{"compound": "Mg4NiO6", "space_group": "C2/m", "system": "spin polarization neglected", "method": "DFT-HSE06", "mean atomic volume [Å³/atom]": 9.6}
{"compound": "TiW3", "space_group": "Immm", "method": "DFT-r2SCAN", "mean atomic volume [Å³/atom]": 15.9}
{"compound": "Zr6ScGa2P3", "space_group": "C2/m", "method": "DFT-PBEsol", "mean atomic volume [Å³/atom]": 19.7}
{"compound": "PbPd3O6", "space_group": "Cmmm", "method": "DFT-r2SCAN", "mean atomic volume [Å³/atom]": 12.3}
{"compound": "InSbSe3", "space_group": "C2/m", "method": "r²SCAN+rVV10", "mean atomic volume [Å³/atom]": 26.8}
{"compound": "Ca2Au9Ga3", "space_group": "C222", "method": "DFT-r2SCAN", "mean atomic volume [Å³/atom]": 18.9}
{"compound": "Hf3Ni12Ga", "space_group": "P4/mmm", "method": "DFT-r2SCAN", "mean atomic volume [Å³/atom]": 12.2}
{"compound": "Pt3S3Se2Te", "space_group": "P3m1", "method": "rev-vdW-DF2", "mean atomic volume [Å³/atom]": 19.8}
{"compound": "HgPb2Br4", "space_group": "C2/m", "method": "PET-OMAD-S (machine-learned potential)", "mean atomic volume [Å³/atom]": 37.5}
{"compound": "C9H14CdN3NaO10", "space_group": "P-1", "method": "r²SCAN+rVV10", "mean atomic volume [Å³/atom]": 9.1}
{"compound": "Cu3Ga", "space_group": "P63/mmc", "method": "DFT-r2SCAN", "mean atomic volume [Å³/atom]": 12.1}
{"compound": "CdInSbS", "space_group": "R3m", "method": "r²SCAN+rVV10", "mean atomic volume [Å³/atom]": 30.0}
{"compound": "SbAs3Se6", "space_group": "P21/m", "system": "ε_[100] = +1.6%, uniaxial", "method": "rev-vdW-DF2", "mean atomic volume [Å³/atom]": 25.4}
{"compound": "HfTiP", "space_group": "P-62m", "method": "DFT-r2SCAN", "mean atomic volume [Å³/atom]": 16.0}
{"compound": "Cs3KAuI2Cl", "space_group": "Pm", "method": "r²SCAN+D4", "mean atomic volume [Å³/atom]": 47.9}
{"compound": "Hf2RuRh", "space_group": "P4/mmm", "system": "superlattice, 4/4 stacking", "method": "DFT-r2SCAN", "mean atomic volume [Å³/atom]": 17.0}
{"compound": "SrCoS2O8", "space_group": "C2/m", "method": "PET-OMat-S (machine-learned potential)", "mean atomic volume [Å³/atom]": 13.7}
{"compound": "MgSiO3 post-perovskite", "space_group": "Cmcm", "system": "ε_[010] = +1%, uniaxial", "method": "DFT-PBEsol", "mean atomic volume [Å³/atom]": 8.2, "observed": "unstrained MgSiO3 (Pbca): volume 10.40 Å³/atom (diffraction)"}
{"compound": "Y2PdAl8", "space_group": "P4/mmm", "method": "DFT-r2SCAN", "mean atomic volume [Å³/atom]": 18.6}
{"compound": "Mg4Pt2AlGe", "space_group": "P-6m2", "method": "DFT-r2SCAN", "mean atomic volume [Å³/atom]": 17.6}
{"compound": "Ba2ZrSnO6", "space_group": "I4/m", "method": "DFT (LDA)", "mean atomic volume [Å³/atom]": 14.0}
{"compound": "BaUNbO6", "space_group": "P-31c", "method": "r²SCAN+U", "mean atomic volume [Å³/atom]": 17.0}
{"compound": "Lu3Sb2S", "space_group": "P-3m1", "method": "DFT-r2SCAN", "mean atomic volume [Å³/atom]": 25.0}
{"compound": "YPd3Cu2", "space_group": "P6/mmm", "method": "DFT-r2SCAN", "mean atomic volume [Å³/atom]": 16.5}
{"compound": "SrMgAg4", "space_group": "F-43m", "method": "DFT-r2SCAN", "mean atomic volume [Å³/atom]": 21.6}
{"compound": "AgCuOTe", "space_group": "P4/nmm", "method": "DFT-r2SCAN", "mean atomic volume [Å³/atom]": 19.5}
{"compound": "Ba2Au3Sn4Bi", "space_group": "P-4m2", "method": "DFT-r2SCAN", "mean atomic volume [Å³/atom]": 28.1}
{"compound": "Fe6NiGaN2", "space_group": "Fm-3m", "method": "DFT-r2SCAN", "mean atomic volume [Å³/atom]": 10.8}
{"compound": "Fe3Ni3In2N2", "space_group": "R-3m", "method": "DFT-r2SCAN", "mean atomic volume [Å³/atom]": 11.7}
{"compound": "BaB2S6", "space_group": "Cmce", "method": "DFT-r2SCAN", "mean atomic volume [Å³/atom]": 21.5}
{"compound": "Cs3RbPb5Po(CO3)4F4", "space_group": "R3m", "method": "DFT-r2SCAN", "mean atomic volume [Å³/atom]": 19.3}
{"compound": "C9H16ClNO5", "space_group": "P-1", "method": "r²SCAN+rVV10", "mean atomic volume [Å³/atom]": 8.8}